Li [Fm-3m]
functional: DFT-PBEsol
isotropically averaged linear thermal expansion coefficient (TEC) at 300 K: 36.80 10⁻⁶/K
average Grüneisen parameter at 300 K: 0.806
Cp (300 K): 23.47 J/(mol K)
entropy at 298.15 K: 26.33 J/(mol K)
observed: Li (Im-3m): linear thermal expansion coefficient 46 10⁻⁶/K (293 K, recommended value), Grüneisen parameter 0.95 (295 K, from measured thermal expansion and compressibility); Li (Na type (bcc), Im-3m): standard entropy 29.1 J/(mol K) (298 K); Li (bcc, Im-3m): heat capacity 24.7 J/(mol K) (298 K)

ordered Cs$_{0.25}$Rb$_{0.25}$K$_{0.5}$O [P$\bar{3}$m1], temperature: 300
functional: self-consistent phonons (a learned potential corrected by PBEsol, on DFT's structure as the potential relaxed it when warm)
phonon free energy F$_{ph}$ (300 K, SCPH, PBEsol-corrected machine-learning force field): -21.9 meV/atom
vibrational entropy at 300 K by SCPH in a potential corrected to PBEsol: 70.2 J/(mol K)
SCPH phonon stabilisation temperature with an interatomic potential corrected to PBEsol: 0.0 K

ordered Ge$_{0.25}$Si$_{0.75}$ [P3m1]
functional: DFT-PBEsol
wavenumber of the lowest-lying optical phonon at the Brillouin zone centre (negative if imaginary): 67.54 cm-1
isotropically averaged linear thermal expansion coefficient (TEC) at 300 K: 2.883 10⁻⁶/K
α$_{⊥c}$(300 K): 2.705 10⁻⁶/K
c-axis coefficient of thermal expansion (CTE) at 300 K: 3.239 10⁻⁶/K
average Grüneisen parameter at 300 K: 0.452
Cp (300 K): 20.81 J/(mol K)

YbH2 [P-62m]
functional: PBEsol, quasi-harmonic to first order, at constant pressure
constant-pressure heat capacity at 300 K calculated with PBEsol: 39.6 J/(mol K)

ordered BeSe$_{0.75}$S$_{0.25}$ [P$\bar{4}$3m]
functional: DFT-PBEsol
isotropically averaged linear thermal expansion coefficient (TEC) at 300 K: 6.635 10⁻⁶/K
average Grüneisen parameter at 300 K: 0.839
Cp (300 K): 38.82 J/(mol K)
entropy at 298.15 K: 39.98 J/(mol K)

YIrH$_3$ [P$\bar{3}$m1], element: H
functional: PET-OMat, harmonic (on a structure that the potential relaxed and DFT didn't)
upper-to-lower edge frequency ratio of the lowest phonon band gap (machine-learning potential, 1 if no gap): 2.18
MLIP zero-point energy E$_{ZPE}$: 128.5 meV/atom
S$_{vib}$ (298 K, MLIP): 87.0 J/(mol K)
constant-volume heat capacity C$_V$ at 298 K (MLIP, harmonic approximation): 69.5 J/(mol K)
MLIP-predicted mean hydrogen phonon frequency: 1060 cm-1
single-axis rms vibrational amplitude of hydrogen at 298 K with a machine learning interatomic potential: 0.165 angstrom

beta1-NiZn [P4/mmm]
functional: PET-OMAD-S (machine-learned potential)
wavenumber of the lowest-lying optical phonon at the Brillouin zone centre (negative if imaginary): 219.8 cm-1
isotropically averaged linear thermal expansion coefficient (TEC) at 300 K: 11.57 10⁻⁶/K
average Grüneisen parameter at 300 K: 1.657
Cp (300 K): 47.36 J/(mol K)
entropy at 298.15 K: 60.12 J/(mol K)

Ta$_2$NbBr$_7$ [I4/mmm]
functional: r²SCAN+D4, harmonic, at constant volume
molar heat capacity at constant volume at 298 K (harmonic, r²SCAN): 238 J/(mol K)

RuIr [P4/mmm]
functional: DFT-PBEsol
entropy at 298.15 K: 64.30 J/(mol K)

α-La
functional: DFT-PBEsol
wavenumber of the lowest-lying optical phonon at the Brillouin zone centre (negative if imaginary): 32.27 cm-1
c-axis coefficient of thermal expansion (CTE) at 300 K: 18.54 10⁻⁶/K
average Grüneisen parameter at 300 K: 0.226
Cp (300 K): 25.84 J/(mol K)
entropy at 298.15 K: 57.99 J/(mol K)
observed: linear thermal expansion coefficient 15 10⁻⁶/K (along c, 293 K), Grüneisen parameter 1 (approximate), heat capacity 27.1 J/(mol K) (double hexagonal close packed), standard entropy 56.9 J/(mol K) (298.15 K, evaluated compilation)

alpha-LiAlO$_2$
functional: PET-OMAD-S (machine-learned potential)
entropy at 298.15 K: 48.40 J/(mol K)
observed: LiAlO2 (phase not stated): standard entropy 53.3 J/(mol K) (298 K)

2H-LiNbS$_2$ [P6$_3$/mmc]
functional: DFT-PBEsol
wavenumber of the lowest-lying optical phonon at the Brillouin zone centre (negative if imaginary): 61.22 cm-1
isotropically averaged linear thermal expansion coefficient (TEC) at 300 K: 12.02 10⁻⁶/K
α$_{⊥c}$(300 K): 7.756 10⁻⁶/K
c-axis coefficient of thermal expansion (CTE) at 300 K: 20.55 10⁻⁶/K
average Grüneisen parameter at 300 K: 1.351
Cp (300 K): 86.32 J/(mol K)

Li3In2 [R-3m]
functional: PET-OMAD-S (machine-learned potential)
entropy at 298.15 K: 160.90 J/(mol K)

GaBP$_2$ [P3m1]
functional: DFT-PBEsol
wavenumber of the lowest-lying optical phonon at the Brillouin zone centre (negative if imaginary): 114.6 cm-1
isotropically averaged linear thermal expansion coefficient (TEC) at 300 K: 4.160 10⁻⁶/K
α$_{⊥c}$(300 K): 4.516 10⁻⁶/K
c-axis coefficient of thermal expansion (CTE) at 300 K: 3.446 10⁻⁶/K
average Grüneisen parameter at 300 K: 0.672
Cp (300 K): 77.04 J/(mol K)

K$_3$As [P6$_3$/mmc]
functional: DFT-PBEsol
entropy at 298.15 K: 195.96 J/(mol K)

cubic AlP
functional: PET-OMAD-S (machine-learned potential)
isotropically averaged linear thermal expansion coefficient (TEC) at 300 K: 2.831 10⁻⁶/K
average Grüneisen parameter at 300 K: 0.419
Cp (300 K): 41.48 J/(mol K)
entropy at 298.15 K: 43.02 J/(mol K)
observed: linear thermal expansion coefficient 4.5 10⁻⁶/K (300 K), heat capacity 42.2 J/(mol K) (zincblende), standard entropy 11.3 cal/(mol K) (298 K)

Li$_4$Ni$_3$FeO$_8$ [P$\bar{1}$]
functional: r²SCAN+U, harmonic
r2SCAN+U top-to-bottom frequency ratio of the first phonon gap (1 if gapless): 1
E$_{ZPE}$ (r²SCAN+U): 69.2 meV/atom
S$_{vib}$ (298 K, r2SCAN+U): 253 J/(mol K)

Ti2TaGe [P4/mmm]
functional: a learned potential, harmonic, on a structure that the potential relaxed and DFT didn't
upper-to-lower edge frequency ratio of the lowest phonon band gap (machine-learning potential, 1 if no gap): 1.14
MLIP zero-point energy E$_{ZPE}$: 35.2 meV/atom
S$_{vib}$ (298 K, MLIP): 120.4 J/(mol K)

RbRa$_2$Ta$_3$O$_{10}$ [Amm2]
functional: r²SCAN, harmonic
upper-to-lower edge frequency ratio of the lowest phonon band gap (r2SCAN, 1 if no gap): 1
r2SCAN zero-point vibrational energy: 57.2 meV/atom
r2SCAN phonon entropy S$_{ph}$(298 K): 387 J/(mol K)

Ta$_2$Co$_3$NiH [Cm], element: H
functional: a learned potential, harmonic, at constant volume, on a structure that the potential relaxed and DFT didn't
constant-volume heat capacity C$_V$ at 298 K (MLIP, harmonic approximation): 141.4 J/(mol K)

Cs2Rb3AgSb2 [R-3m], element: Rb
functional: r²SCAN+rVV10, harmonic, at constant volume
molar heat capacity at constant volume at 298 K (harmonic, r²SCAN): 197.6 J/(mol K)

YBe2Al2 [I4/mmm]
functional: PBEsol, quasi-harmonic to first order, at constant pressure, with the electrons' part, if any
constant-pressure heat capacity at 300 K calculated with PBEsol: 104.5 J/(mol K)

KZnSb [P6$_3$/mmc], temperature: 300
functional: self-consistent phonons (a learned potential corrected by r²SCAN, on DFT's structure as the potential relaxed it when warm)
SCPH vibrational entropy S$_{vib}$ at 300 K (r2SCAN-corrected potential): 129.0 J/(mol K)
dynamical stabilization temperature (SCPH, r2SCAN-corrected potential): 0.0 K
σ^A (300 K, SCPH, r2SCAN-corrected MLIP, no zero-point motion): 0.23

ScPdSn [P$\bar{6}$2c], element: Sn
functional: r²SCAN, harmonic, at constant volume
molar heat capacity at constant volume at 298 K (harmonic, r²SCAN): 71.7 J/(mol K)

CaO
functional: DFT-PBEsol
isotropically averaged linear thermal expansion coefficient (TEC) at 300 K: 11.90 10⁻⁶/K
average Grüneisen parameter at 300 K: 1.602
Cp (300 K): 42.90 J/(mol K)
entropy at 298.15 K: 40.18 J/(mol K)
observed: linear thermal expansion coefficient 14 10⁻⁶/K (ceramic, 298 to 1073 K, 96.3% dense), Grüneisen parameter 1.27, heat capacity 42.8 J/(mol K), standard entropy 9.5 cal/(mol K) (298 K, heat capacity measurements)

YNb2N4 [C2/m]
functional: PET-MAD, harmonic (on a structure that the potential relaxed and DFT didn't)
upper-to-lower edge frequency ratio of the lowest phonon band gap (machine-learning potential, 1 if no gap): 1.02
MLIP zero-point energy E$_{ZPE}$: 63.4 meV/atom
S$_{vib}$ (298 K, MLIP): 139.3 J/(mol K)
constant-volume heat capacity C$_V$ at 298 K (MLIP, harmonic approximation): 136.5 J/(mol K)

InN, at a pressure of 3 GPa
functional: PET-OMAD-S (machine-learned potential)
wavenumber of the lowest-lying optical phonon at the Brillouin zone centre (negative if imaginary): 77.57 cm-1
isotropically averaged linear thermal expansion coefficient (TEC) at 300 K: 4.020 10⁻⁶/K
α$_{⊥c}$(300 K): 3.449 10⁻⁶/K
c-axis coefficient of thermal expansion (CTE) at 300 K: 5.164 10⁻⁶/K
average Grüneisen parameter at 300 K: 0.834
Cp (300 K): 38.98 J/(mol K)
observed: InN (P63mc) at ambient pressure: linear thermal expansion coefficient 3.83 10⁻⁶/K, linear thermal expansion coefficient 3.8 10⁻⁶/K (in the basal plane, 295 K), linear thermal expansion coefficient 2.9 10⁻⁶/K (along c, 295 K), heat capacity 41.2 J/(mol K) (298 K)

Ti$_4$CN$_3$ [Pm$\bar{3}$m]
functional: PET-OMAD-S (machine-learned potential)
wavenumber of the lowest-lying optical phonon at the Brillouin zone centre (negative if imaginary): 267.0 cm-1
isotropically averaged linear thermal expansion coefficient (TEC) at 300 K: 6.287 10⁻⁶/K
average Grüneisen parameter at 300 K: 1.692
Cp (300 K): 143.04 J/(mol K)
entropy at 298.15 K: 110.00 J/(mol K)

ilmenite-type MgTiO$_3$
functional: DFT-PBEsol
wavenumber of the lowest-lying optical phonon at the Brillouin zone centre (negative if imaginary): 223.6 cm-1
isotropically averaged linear thermal expansion coefficient (TEC) at 300 K: 8.050 10⁻⁶/K
average Grüneisen parameter at 300 K: 1.389
Cp (300 K): 92.90 J/(mol K)
entropy at 298.15 K: 75.10 J/(mol K)
observed: linear thermal expansion coefficient 9.2 10⁻⁶/K (313 to 673 K, commercial dielectric ceramic grade), heat capacity 91.19 J/(mol K) (298 K), standard entropy 74.6 J/(mol K) (geikelite, 298.15 K)

ordered Ba$_{0.75}$Sr$_{0.25}$Cl$_2$ [Pm$\bar{3}$m]
functional: DFT-PBEsol
mean electronic dielectric constant ε$_∞$: 3.042
isotropically averaged linear thermal expansion coefficient (TEC) at 300 K: 22.43 10⁻⁶/K
average Grüneisen parameter at 300 K: 1.777
Cp (300 K): 74.97 J/(mol K)
entropy at 298.15 K: 120.36 J/(mol K)
zero-frequency electronic refractive index (directional average): 1.744

ThTi$_2$N$_4$ [Pbcn]
functional: PET-MAD, harmonic, at constant volume, on a structure that the potential relaxed and DFT didn't
constant-volume heat capacity C$_V$ at 298 K (MLIP, harmonic approximation): 130.9 J/(mol K)

KLuS2 [R-3m]
functional: PET-OMAD-S (machine-learned potential)
entropy at 298.15 K: 149.36 J/(mol K)